First-principles data

Calculations on FePtBi₆ in C2/m, #12 with DFT (r2SCAN) yield a cell volume per atom of 28.1 Å³/atom.
Calculations on ZnAl₁₀O₁₆ in R3m, #160 with r2SCAN+rVV10 yield a cell volume per atom of 9.2 Å³/atom.
With DFT (r2SCAN), we obtain for Y12MgCo5 in Immm a cell volume per atom of 25.3 Å³/atom.
Calculations on Sn₄Ge₁₀SiC in P1, #1 (under biaxial strain of -0.75% in the (001) plane) with GFN1-xTB (tight binding) yield a cell volume per atom of 23.5 Å³/atom.
Calculations on La₇GeP₅ in Cmcm, #63 with r2SCAN+rVV10 yield a cell volume per atom of 28.9 Å³/atom.
With r2SCAN+rVV10, we obtain for In₂AlN₃ in Imm2, #44 a cell volume per atom of 13.6 Å³/atom.
With DFT (r2SCAN), we obtain for La₂Ni₄ZnP₃ in P-4m2, #115 a cell volume per atom of 15.6 Å³/atom.
Calculations on Cu2NiTiO4 in C2/c with r2SCAN+U yield a cell volume per atom of 11.2 Å³/atom.
Calculations on Sc₅N₇ in P4/mmm, #123 with DFT (r2SCAN) yield a cell volume per atom of 12.4 Å³/atom.
With r2SCAN+rVV10, we obtain for BiGaCl₄ in C2/c, #15 a cell volume per atom of 31.4 Å³/atom.
Calculations on C₈H₂₄Al₂N₂ in P2₁/c, #14 with rVV10 (remark: doubtful: two programs disagree under rVV10) yield a cell volume per atom of 8.7 Å³/atom. When it is measured, the volume is 9.71 Å³/atom (293 K, diffraction).
With DFT (r2SCAN), we obtain for CsRbHfO₃ in P2₁/m, #11 a cell volume per atom of 20.4 Å³/atom.